crystal  space group  case  theory  remark  result  experiment
C36H36Fe2O2S2Sn  P1  -  r2SCAN + spin-orbit coupling  -  spin-splitting energy ΔE (VB) 1 meV; magnitude of the conduction-band spin splitting 6 meV  -
BaCu2BSe4  I-42m  -  r2SCAN  -  average QTAIM atomic volume of Ba 24.6 Å³; average QTAIM atomic volume of Cu 16.2 Å³; average QTAIM atomic volume of B 6.6 Å³; average QTAIM atomic volume of Se 27.3 Å³  -
C15 CaAl2  Fd-3m  -  r2SCAN  -  D_calc 2.46 g/cm3; E_hull (compound itself excluded from the hull) -27 meV atom⁻¹; N(EF) 0.42 per eV per atom  density 2.405 g/cm³ (X-ray density)
Sc2ZrTe4  C2/m  -  r2SCAN+rVV10  metallic, and in good metals electrons carry most of the heat  carrier thermal conductivity LσT at 300 K calculated with PBEsol 12 W/m-K; bulk-to-shear modulus ratio 1.66; speed of longitudinal sound waves 4.13 km s⁻¹; speed of sound (transverse waves) 2.39 km s⁻¹; mean sound velocity vm 2.65 km s⁻¹; Debye temperature 259 K; glass limit of κ_lat 0.53 W/m-K  -
NiPt2  I4/mmm  -  HSE06  -  lowest optical phonon frequency at Γ (imaginary shown as negative) -91.99 cm^-1  -
LaAgZn2  Pnma  -  r2SCAN  -  optical absorption per unit volume of a small spherical particle in water between 400 and 700 nm 19 μm²/μm³; optical absorption per unit volume of a small spherical particle in water between 700 and 1350 nm 5.6 μm²/μm³  -
Sr2CoO2Cl2  I4/mmm  -  r2SCAN+rVV10  -  magnetic moment per atom 0.4 μB/atom  -
La7Ta3W4O30  P-1  -  r2SCAN  -  formation energy -3.2 eV/atom  -
CaZn2(AsO4)2·4H2O  Pc  -  r2SCAN  -  volume per atom 11 Å³/atom  volume 10.87 Å³/atom (diffraction)
Mn2GeSe4  Cmmm  -  r2SCAN+rVV10  not the ground state  computed Eg 0.0 eV  -
GaSe monolayer supported on Mg (10-10)  -  -  r2SCAN+rVV10 with HSE06 band edges  this method failed a lab check: a barrier's change between two contacts, against spectra  Schottky barrier to the conduction band 0.448 eV; Schottky barrier to the valence band 2.54 eV  -
RbBrCl  I4/mmm  -  r2SCAN+rVV10  -  density of states effective mass for electrons 2.3 mₑ; effective conduction band density of states (300 K) 8.7e+19 cm^-3; CB1–CB2 separation 2.35 eV; hole effective mass mh* 2.4 mₑ; hole density-of-states effective mass 11 mₑ; effective density of states in the valence band at 300 K 9e+20 cm^-3  -
Si (111) [Fd-3m]/Bi2Te2S (0001) [R-3m]  -  -  r2SCAN+rVV10  -  work per unit area to separate the interface into two free surfaces 0.402 J m⁻²; shortest interfacial contact distance 2.65 Å; interface dipole 0.264 eV  -
chalcopyrite zinc germanium diarsenide  -  -  r2SCAN + spin-orbit coupling  The undoped crystal's own electrons and holes change the coefficient by 10 μV/K or more up to 10¹⁹ per cm³ at 900 K, and the second set's often at heavier doping and lower temperature too. Those values hang on the gap, and on giving electrons and holes the same relaxation time. r2SCAN usually makes a gap too narrow. HSE06 gives these bands a gap of 0.96 eV  Seebeck coefficient α at 300 K without doping -671 μV/K; Seebeck coefficient α at 600 K without doping -337 μV/K; Seebeck coefficient α at 900 K without doping -232 μV/K  -
double perovskite strontium aluminum niobate  -  electron transport  r2SCAN + spin-orbit coupling  -  absolute Seebeck coefficient S(T = 900 K) at doping level N = 1e+18 cm⁻³ -798 μV/K; absolute Seebeck coefficient S(T = 900 K) at doping level N = 1e+19 cm⁻³ -600 μV/K; absolute Seebeck coefficient S(T = 900 K) at doping level N = 1e+20 cm⁻³ -402 μV/K; absolute Seebeck coefficient S(T = 900 K) at doping level N = 1e+21 cm⁻³ -212 μV/K  -
Al2Ge5O13  P-1  -  G0W0 with spin-orbit coupling  -  computed Eg 5.4 eV  -
TaW3  R-3m  -  r2SCAN  -  density of states at the Fermi level with spin-orbit coupling 0.32 per eV per atom; binding energy per atom relative to free atoms (SOC included) 7.66 eV/atom  -
CuScS2  P2/m  -  HSE06  -  computed direct band gap 2.19 eV; bandgap calculated with spin–orbit coupling (SOC) 1.66 eV  CuScS2 (P3m1): smallest direct gap 2.3 eV (optical absorption), band gap 2.05 eV (powder, diffuse reflection spectroscopy)
Cs2CaMnCl6  Fm-3m  -  r2SCAN+U+rVV10 shifted to the HSE06 gap  -  direct absorption edge (α = 10 μm⁻¹) 6.74 eV; α_direct at λ = 589 nm 0.00 per μm; maximum theoretical PV efficiency for a 0.5-micrometer-thick absorber (direct absorption only) 0.0 %  -
Y2AgGa3  Cm  -  r2SCAN  -  Y 4d partial density of states at the Fermi level per eV per Y atom 0.80; Ag 4d partial density of states at the Fermi level per eV per Ag atom 0.065; Ga 4s partial density of states at the Fermi level per eV per Ga atom 0.021; Ga 4p partial density of states at the Fermi level per eV per Ga atom 0.24  -
Ba2InGaO5  Cmc21  -  r2SCAN  -  elastic constant C11 188 GPa; elastic constant C12 57.4 GPa; elastic constant C13 44.2 GPa; elastic constant C22 102 GPa; elastic constant C23 77.2 GPa; elastic constant C33 97.6 GPa  -
wurtzite AlN  P63mc  interstitial N next to interstitial N  r2SCAN  -  (+2/+1) charge transition level above the VBM 1.57 eV; (+1/0) charge transition level above the VBM 1.88 eV; (0/-1) charge transition level above the VBM 2.86 eV; (-1/-2) charge transition level above the VBM 2.82 eV  -
Li(110) on MoB(110) (α-MoB structure)  -  -  r2SCAN+rVV10  -  reversible work per unit area to separate the interface into two free surfaces 2.49 J m⁻²; work of adhesion (lesser of the work of separation and twice the metal surface energy) 1.10 J m⁻²; contact angle θ 0 °; interfacial distance 1.68 Å  -
amorphous Ta–Mg–O (20.9 at.% Ta, 13.4 at.% Mg and 65.7 at.% O)  -  -  r2SCAN+rVV10  a learned potential made the glass  vibrational specific heat (harmonic, T = 500 K) 0.425 J/(g K); vibrational specific heat (harmonic, T = 600 K) 0.441 J/(g K)  -
S12A7 (Sr12Al14O33)  I-4  Cu_i  r2SCAN, against HSE06's band edges  -  donor ionisation energy (EC − ED) 0.46 eV; acceptor CTL w.r.t. VBM 2.37 eV; depth ΔE of the deepest defect level from the closer of Ec and Ev 0.46 eV  -
Ti2AsSe2  R-3m  -  r2SCAN+rVV10  -  unscreened intraband plasma energy 3.08 eV; unscreened plasma energy (minimum over polarisation directions) 1.52 eV; lowest plasmon frequency 8.04 eV; absorptance averaged over the solar spectrum in the opaque limit 56 %; luminous transmittance of a 10 nm thick film 39 %; width of the hyperbolic region 0.00 eV  -
MnRh2Al3  P4/mmm  +0.75% biaxial strain in the (001) plane  PBEsol  -  electronic density of states near the Fermi level (within about 0.2 eV) 0.479 states/eV per atom; spin polarisation in the vicinity of the Fermi level -64.97 %; highest spin magnetic moment among all atomic sites 1.701 Bohr magnetons; energy difference ΔE with respect to the unstrained lattice 1.586 meV atom⁻¹; ⟨σ∥⟩ (tension positive) 2.310 GPa  -
LaAuGa2  R-3m  -  vdW-DF2  -  lowest optical phonon frequency at Γ (imaginary shown as negative) 39.85 cm^-1  -
V3WSe8  Cm  -  r2SCAN+rVV10  -  Vzz(W) -21.7 ×10²¹ V/m²; electric field gradient asymmetry η at the tungsten nucleus 0.56  -
AlPS4  P222  electrons  r2SCAN + spin-orbit coupling  -  absolute Seebeck coefficient S(T = 600 K) at doping level N = 1e+18 cm⁻³ -736 μV/K; absolute Seebeck coefficient S(T = 600 K) at doping level N = 1e+19 cm⁻³ -538 μV/K; absolute Seebeck coefficient S(T = 600 K) at doping level N = 1e+20 cm⁻³ -340 μV/K; absolute Seebeck coefficient S(T = 600 K) at doping level N = 1e+21 cm⁻³ -146 μV/K  -
ordered Ba1.5Sr0.5WO3F4  P1  -  PET-OMat-S (machine-learned potential)  -  G_VRH 24.22 GPa; polycrystalline Young's modulus (Hill) 63.14 GPa; νH 0.303; polycrystalline longitudinal sound velocity 3.870 km s⁻¹; polycrystalline transverse sound velocity 2.056 km s⁻¹; Debye temperature derived from elastic moduli 270.5 K  -
ZnScGaSeS2Te  P1  -  HSE06  doubtful: it includes the strain energy of another functional's geometry  energy relative to the composition-weighted average of ZnScGaSe3Te and ZnScGaS3Te in their P1 forms -0.379 meV atom⁻¹  -